At the r2SCAN with HSE06 band edges level, the point defect Co(Pt) in CdPtGeO5 (space group #15) shows a 300 K emission peak width (FWHM) for capture of a CBM electron by the 0 charge state of 0.50 eV. At the r2SCAN+rVV10 level, amorphous Hf94Mg6 oxide (remark: a learned potential made the glass) shows a density d of 9.28 g/cm³. According to r2SCAN meta-GGA, CuMgAs2O7 (space group #14) has a maximum phonon frequency of 974 1/cm, a highest long-wavelength LO phonon frequency ωLO of 974 1/cm, a centroid of the phonon DOS of 405 1/cm, a Debye temperature from the first moment of the phonon density of states of 777 K, a largest gap in the phonon spectrum of 208 1/cm and a vibrational zero-point energy of 75.3 meV per atom. At the r2SCAN meta-GGA level, CrNi3Rh4 (space group #51) shows a ρλ figure of merit along the worst transport axis of 9.85 ×10⁻¹⁶ Ω m² and a transport spin polarization of -4 %. According to r2SCAN+rVV10, NaTl3Ce2S6 (space group #12) has a volume per atom of 26.4 Å³ per atom. According to r2SCAN+rVV10, RbPaCl14 (space group #1) has a magnetic moment per atom of 0.12 μB/atom. At the r2SCAN meta-GGA level, Na2BaMgI6 (space group #146) shows a shear modulus of 7 GPa and an elastic modulus of 18 GPa. According to mBEEF, CoPt3 (space group #12) (+1.2% biaxial strain in the (001) plane) (remark: doubtful: the run may have ended in a false, metastable or unconverged electronic or spin state) has a magnetic moment per atom of 0.70 μB/atom. Measurements on unstrained Co0.25Pt0.75 (Pm-3m) find a saturation moment per atom of 0.61 μB. According to r2SCAN + SOC, Sc3AsTe3 (space group #11) (remark: The undoped crystal's own electrons and holes change the coefficient by 10 μV/K or more up to 10²⁰ per cm³ at 300 K, up to 10²¹ at 600 K and up to 10²¹ at 900 K, and the second set's often at heavier doping and lower temperature too. Those values, of which some even have their sign reversed, hang on the overlap, and on giving electrons and holes the same relaxation time. r2SCAN can close a real gap) has an intrinsic conductivity normalised by the relaxation time τ at 300 K of 37 ×10¹⁸ per Ω m s, an intrinsic conductivity normalised by the relaxation time τ at 600 K of 41 ×10¹⁸ per Ω m s and an intrinsic conductivity normalised by the relaxation time τ at 900 K of 45 ×10¹⁸ per Ω m s. At the r2SCAN meta-GGA level, RbIrCdIn2 (space group #123) shows a ρλ figure of merit along the worst transport axis of 63.8 ×10⁻¹⁶ Ω m². According to r2SCAN+U, a Ba3Ta2VO9(0001) slab (space group #164) (a half-occupied layer of V termination above Ba) has an outward displacement of the outermost V atoms relative to the slab centre of -0.41 Å. According to optB88-vdW, CTe2 (space group #72) has a wavenumber of the lowest-lying optical phonon at the Brillouin zone centre (negative if imaginary) of 38.21 1/cm. According to DFT (PBEsol), BaGa2HfO6 (space group R-3) has a wavenumber of the lowest-lying optical phonon at the Brillouin zone centre (negative if imaginary) of 72.36 1/cm, a mean electronic dielectric constant ε∞ of 3.627, a polarization-averaged long-wavelength refractive index of 1.905 and a birefringence (ne − no) of -0.174. According to EAM (force field), FePt3 (space group #139) (-0.75% biaxial strain in the (001) plane) has an elastic strain energy of 1.174 meV per atom and a mean in-plane stress (negative in compression) of -1.819 GPa. At the r2SCAN meta-GGA level, Sr4YTi3O12 (space group #229) shows a Bader partial charge averaged over Sr sites of 1.64 e, a Bader partial charge averaged over Y sites of 2.16 e, a Bader partial charge averaged over Ti sites of 2.35 e and a Bader partial charge averaged over O sites of -1.31 e. At the r2SCAN meta-GGA level, AgNiCoPdO4 (space group #10) shows a volume per atom of 10.8 Å³ per atom.